Calculated properties

Q: What does r²SCAN give for the (110) surface of LiNbWO6 in P-421m (ending in O over 2 O)?
A: The tensile surface stress τ averaged over in-plane directions is 0.6 N/m.

Task: estimate the HSE result for TlInF3 in I4/mmm.
Answer: theoretical direct band gap 4.43 eV, theoretical band gap with SOC 3.64 eV and theoretical spin-orbit-corrected direct band-gap energy 4.26 eV

Task: estimate the r²SCAN+rVV10 result for Cd3K2Br8 in C2/m, No. 12.
Answer: average K Bader charge 0.85 e, average Cd Bader charge 1.10 e and average Br Bader charge -0.62 e

Task: estimate the r²SCAN result for BaAu11 in I41/amd.
Answer: principal EFG component Vzz at the Ba site 3.46 ×10²¹ V/m², Ba-site field-gradient asymmetry parameter 0.00, Ba quadrupolar coupling constant CQ (absolute value) 19.7 MHz and highest Ba NQR frequency 9.86 MHz

Q: What does r²SCAN give for Ag5RhCa6 in Cmmm, No. 65?
A: The Rh 4d electron count per atom (filled states) is 9.0, the Rh 4d-band center vs. EF (occupied states) is -1.64 eV, the Ag 4d electron count per atom (filled states) is 9.9 and the Ag 4d-band center vs. EF (occupied states) is -5.13 eV.

Task: estimate the r²SCAN result for ScNi2Si2 in I4/mmm.
Answer: V/N 13.7 A^3/atom

Task: estimate the r²SCAN+U result for CoF2 in P42/mnm.
Answer: elastic tensor component C11 124 GPa, elastic tensor component C12 113 GPa, elastic tensor component C13 93.8 GPa, elastic tensor component C33 209 GPa, elastic tensor component C44 38.9 GPa and elastic tensor component C66 91.7 GPa

Task: estimate the r²SCAN result for alpha-Ga.
Answer: plasma energy ħω_p 5.34 eV, square root of the mean-square Fermi velocity 11.3 ×10⁵ m/s, bulk resistivity × electron mean free path 21.8 ×10⁻¹⁶ Ω m², minimum plasma energy ħω_p 2.71 eV, ωp,max 7.49 eV and ρ0λ along the best axis 11.9 ×10⁻¹⁶ Ω m²

Task: estimate the rVV10 result for MnNbSe3 in P21/m.
Answer: V/N 21.4 A^3/atom

Task: estimate the r²SCAN+rVV10 with HSE06 band edges result for the Hf(0001)–zinc blende-type BN(110) interface.
Answer: Schottky barrier to the conduction band 3.07 eV

Q: What does r²SCAN give for ZnCd2Te2Se in Cmc21, No. 36?
A: The ε_elec from r2SCAN is 7.18.

Task: estimate the r²SCAN+U shifted to the HSE06 gap result for ahlfeldite (NiSeO3·2H2O).
Answer: principal index of refraction at λ = 589 nm with vibration direction 22° from c 1.73, nb(589 nm) 1.77 and principal refractive index at 589 nm (13° from a) 1.81
As measured, NiSeO3·2H2O (P21/c) has a refractive index of 1.744 (ahlfeldite, at 589 nm, single value).

Task: estimate the rigid-ion Morse (force field) result for Al4CaSrO8 in F-43m, No. 216.
Answer: longitudinal wave velocity of the polycrystalline aggregate 7.193 km s⁻¹, isotropic aggregate VS 2.140 km s⁻¹ and Debye temperature from elastic constants 323.3 K

Q: What does HISS give for SnCdAgCuS2Te2 in C2, No. 5 (remark: doubtful)?
A: The hole effective mass (harmonic mean over directions) is 0.300 m_e.

Q: What does r²SCAN+U shifted to the HSE06 gap give for WCrSr2O6 in P21/c, No. 14?
A: The long-wavelength refractive index is 2.48, the electronic contribution to the dielectric constant is 6.17, the index of refraction n for 589 nm light is 2.00, the birefringence in the long-wavelength limit is 0.142, the double refraction for 589 nm light is 0.306 and the energy at which direct absorption first reaches 1 per micrometre is 1.39 eV.

Task: estimate the r²SCAN result for Ti10Sc5N18 in C2/m, No. 12.
Answer: bulk modulus 208 GPa

Task: estimate the PET-OMAD-S (machine-learned potential) result for Al2Te4Se in I4/m, No. 87.
Answer: arithmetic mean of the Voigt and Reuss shear moduli 21.62 GPa, Young's modulus (Voigt–Reuss–Hill average) 50.02 GPa, elastic modulus C11 48.80 GPa, elastic modulus C12 1.86 GPa, elastic modulus C13 12.57 GPa and elastic modulus C33 76.85 GPa

Q: What does r²SCAN with HSE06 band edges give for Ga vacancy in Ba2MgGa2P4 in C2/m (in the growth that favours it most) (remark: further charges may be stable)?
A: The defect formation energy at mid-gap is 0.94 eV.

Task: estimate the PET-MAD-S 1.6 (machine-learned potential) result for Rb2PdF5 in P4/mmm (at 5 GPa).
Answer: softest optical mode frequency at q = 0 (negative if unstable) 78.12 cm-1

Task: estimate the r²SCAN result for HfLa2N2Te2 in I4/mmm, No. 139.
Answer: basal-plane hole effective mass 0.48 m_e and hole effective mass along the c axis 0.54 m_e

Task: estimate the r²SCAN+rVV10 result for fcc Au(111) deposited on cubic RuAl(110).
Answer: ideal work of separation 3.16 J/m², shortest distance across the interface 2.53 angstrom and work function of Au minus that of RuAl 0.308 eV

Task: estimate the HSE result for 2H-GaCuO2.
Answer: V/N 11.0 A^3/atom
When GaCuO2 (R-3m) is measured, the volume is 11.32 Å³/atom (diffraction).

Q: What does HSE give for the Ru_{Hf} defect in amorphous HfO2 (remark: this method failed its lab check; a learned potential made the glass)?
A: The σ of ε(+1/0) − E_VBM over sites is 0.23 eV, the σ of ε(0/-1) − E_VBM over sites is 0.33 eV and the σ of ε(-1/-2) − E_VBM over sites is 0.22 eV.

Task: estimate the HSE result for Bi substituting for As in CaMn2As2 in P-3m1 (1 in 12).
Answer: theoretical widest gap in the density of states around EF 0.935 eV, theoretical ε(lowest unoccupied) − ε(highest occupied) 0.935 eV, total spin moment ms of the cell 0.000 Bohr magnetons and maximum site-projected spin moment 4.492 Bohr magnetons

Task: estimate the r²SCAN+rVV10 result for the CoSi2(111)/ML MoSe2 contact.
Answer: unrelaxed W_sep 0.409 J/m², interlayer spacing at the contact 3.036 angstrom, work function Φ of the contact 5.269 eV and sheet-induced vacuum level shift -0.274 eV

Task: estimate the r²SCAN result for Be2TeS in I-42d, No. 122 (remark: signs depend on the cell's orientation).
Answer: e14 0.27 C m⁻² and e36 0.26 C m⁻²

Q: What does r²SCAN+rVV10 give for ZnHgTe2 in Pmn21, No. 31 (at 300 K)?
A: The ω at 50% κph accumulation is 44 cm-1 and the ω at 90% κph accumulation is 80 cm-1.

Q: What does r²SCAN+rVV10 give for tetragonal ZnGeP2(101) deposited on zinc-blende BeTe(110)?
A: The ideal work of separation is 0.67 J/m², the shortest distance across the interface is 2.09 angstrom and the dipole potential step across the interface is 0.12 eV.

Q: What does r²SCAN+rVV10 give for amorphous germanium-arsenic-tellurium-selenium (28 at.% Ge, 28 at.% As, 23 at.% Te and 21 at.% Se) (remark: a learned potential made the glass; this method failed its lab check; its conductivities tend to be low)?
A: The κAF(600 K) is 0.152 W/(m·K).

Q: What does r²SCAN give for FeCr4Nb5 in P4/mmm, No. 123?
A: The Curie temperature (Tc) is 504 K and the magnetic transition temperature (MFA) is 628 K.

Task: estimate the r²SCAN+rVV10 result for amorphous Si0.929N0.071:H (16 at.% H, density 2.285 g/cm³) (remark: a learned potential made the glass).
Answer: harmonic lattice specific heat CV at 100 K 0.298 J g⁻¹ K⁻¹, harmonic lattice specific heat CV at 150 K 0.468 J g⁻¹ K⁻¹, harmonic lattice specific heat CV at 200 K 0.603 J g⁻¹ K⁻¹, harmonic lattice specific heat CV at 250 K 0.702 J g⁻¹ K⁻¹, harmonic lattice specific heat CV at 300 K 0.774 J g⁻¹ K⁻¹ and harmonic lattice specific heat CV at 400 K 0.866 J g⁻¹ K⁻¹

Q: What does r²SCAN give for Zr2AgGa in Fm-3m?
A: The mean Bader atomic volume of zirconium is 16.7 Å3, the mean Bader atomic volume of silver is 22.0 Å3 and the mean Bader atomic volume of gallium is 22.4 Å3.